DFT results

Within HSE, trigonal Br1 H2 Pm1 in P-3m1, #164 (remark: 4f levels left out) is found to have a computed VBM–CBM gap of 2.44 eV.
Within r²SCAN, orthorhombic Al1 B1 Mn1 in Cmmm, #65 (in the unit cell of MnGaB) is found to have a computed VBM–CBM gap of 0.00 eV.
Within HSE, IrSn in Cmcm is found to have a computed VBM–CBM gap of 0.00 eV.
cubic double perovskite Sr2MgMoO6 was studied in HSE, where its computed VBM–CBM gap equals 3.40 eV. In the lab, Sr2MgMoO6 (I4/m) shows a band gap of 2.7 eV (powder, diffuse reflectance).